First-principles data

Task: estimate the HSEsol result for CuBC4N4 (space group #215) (uniaxial strain ∥ [001]: -3%).
Answer: atomic volume 15.6 Å^3/atom

Task: estimate the r²SCAN result for CrRu2Ir (space group Pnma).
Answer: atomic volume 13.5 Å^3/atom

Q: What does r2SCAN+rVV10 give for Rh2Ga2Ge (space group #164)?
A: The atomic volume is 15.3 Å^3/atom.

Q: What does rev-vdW-DF2 give for 1T-TiSe2?
A: The atomic volume is 21.5 Å^3/atom.
Experimentally, TiSe2 (P-3m1) has a volume of 21.60 Å³/atom (diffraction).

Task: estimate the MS-PBEl result for ZnBe2S3 (space group #9).
Answer: atomic volume 16.2 Å^3/atom

Task: estimate the PBEsol result for ordered MgTe0.5S0.5 (space group #115).
Answer: atomic volume 27.5 Å^3/atom

Q: What does PBEsol give for Mg2Cd2STe3 (space group #8)?
A: The atomic volume is 30.9 Å^3/atom.

Q: What does r2SCAN+rVV10 give for CdI2-type NiO2?
A: The atomic volume is 9.6 Å^3/atom.

Task: estimate the PBEsol result for Y3RuSn3Ge2 (space group #189).
Answer: atomic volume 21.8 Å^3/atom

Task: estimate the r²SCAN result for Y4MnN5 (space group #129).
Answer: atomic volume 14.4 Å^3/atom

Q: What does PET-OMAD-S+D3(BJ) (machine-learned potential) give for Na2Bi2O2SSe (space group #99)?
A: The atomic volume is 18.1 Å^3/atom.

Task: estimate the r2SCAN+rVV10 result for C5H8N2S (space group #63).
Answer: atomic volume 9.4 Å^3/atom
Experimentally, it has a volume of 10.11 Å³/atom (296 K, diffraction).